## chalcopyrite LiGaTe$_2$ (I$\bar{4}$2d, #122)
PET-OMAD-S (machine-learned potential) results
lowest ω$_{opt}$(Γ) (< 0 if imaginary): 42.22 1/cm
average linear CTE at 300 K: 16.66 ppm/K
Grüneisen parameter at 300 K: 1.053
constant-pressure heat capacity at 300 K: 94.40 J/(mol K)
entropy at 298.15 K: 154.08 J/(mol K)
expt.: linear thermal expansion coefficient = 9.8 10⁻⁶/K (chalcopyrite, 303 to 563 K, variable-temperature powder XRD)

## rock-salt LiBr (Fm-3m), at 15 GPa
PET-OMAD-S (machine-learned potential) results
average linear CTE at 300 K: 21.49 ppm/K
Grüneisen parameter at 300 K: 2.028
constant-pressure heat capacity at 300 K: 45.36 J/(mol K)
entropy at 298.15 K: 55.34 J/(mol K)
expt.: LiBr (Fm-3m) at ambient pressure: Grüneisen parameter = 1.7 (298.15 K, thermodynamic), heat capacity = 48.91 J/(mol K) (298 K), standard entropy = 74.27 J/(mol K) (298.15 K); LiBr (NaCl structure, Fm-3m) at ambient pressure: linear thermal expansion coefficient = 48.9 10⁻⁶/K (300 K, dilatometer)

## hexagonal Al1 B2 (P6/mmm, #191)
PBEsol, quasi-harmonic to first order, at constant pressure results
PBEsol specific heat at constant pressure at 300 K: 49.2 J/(mol K)
expt.: heat capacity = 43.64 J/(mol K) (298.15 K)

## Pt3Au (Pm-3m)
PET-OMAD-S (machine-learned potential) results
average linear CTE at 300 K: 8.649 ppm/K
Grüneisen parameter at 300 K: 2.379
constant-pressure heat capacity at 300 K: 98.72 J/(mol K)
entropy at 298.15 K: 165.32 J/(mol K)

## tetragonal MgF$_2$, P = 6 GPa
GGA-PBEsol results
entropy at 298.15 K: 54.96 J/(mol K)
expt.: MgF2 (rutile, P42/mnm) at ambient pressure: standard entropy = 57.2 J/(mol K) (298 K)

## tetragonal Bi2 Cd1 Sr1 (I4/mmm, #139)
PBEsol, quasi-harmonic to first order, at constant pressure results
PBEsol specific heat at constant pressure at 300 K: 101.6 J/(mol K)

## ScAu2 (I4/mmm)
GGA-PBEsol results
lowest ω$_{opt}$(Γ) (< 0 if imaginary): 98.17 1/cm
average linear CTE at 300 K: 11.79 ppm/K
CTE perpendicular to c at 300 K: 11.62 ppm/K
c-axis coefficient of thermal expansion (CTE) at 300 K: 12.15 ppm/K
Grüneisen parameter at 300 K: 2.175
constant-pressure heat capacity at 300 K: 74.19 J/(mol K)

## hexagonal N2 Nb1 Sc1 (P6$_3$/mmc, #194)
PBEsol, quasi-harmonic to first order, at constant pressure results
PBEsol specific heat at constant pressure at 300 K: 72.0 J/(mol K)